Calculated properties

* RuCaCl6 [C2/m, monoclinic]: r2SCAN+rVV10 E above hull 75 meV atom⁻¹, cohesive energy per atom 3.57 eV/atom, density 2.56 g/cc
* FePO4F [C2/c, monoclinic], at 600 K: r2SCAN+U lattice thermal conductivity along the a axis within a single 100 nm grain 2.4 W m-1 K-1, lattice thermal conductivity along the b axis within a single 100 nm grain 1.1 W m-1 K-1, lattice contribution to the thermal conductivity along c within one grain of size 100 nm 2.2 W m-1 K-1
* SnTl2S3 [P-1, triclinic]: r2SCAN+rVV10 E above hull 45 meV atom⁻¹, cohesive energy per atom 3.37 eV/atom, density 6.06 g/cc, SOC-corrected formation energy -0.421 eV/atom [measured: SnTl2S3 (monoclinic, C2/m): density 6.3 g/cm³ (calculated from lattice parameters, X-ray density)]
* Hf3N4 [C2/m]: GW (G0W0 from r2SCAN) calculated electronic band gap 1.93 eV [measured: Hf3N4 (I-43d): band gap 2.05 eV (soft X-ray absorption and emission spectroscopy)]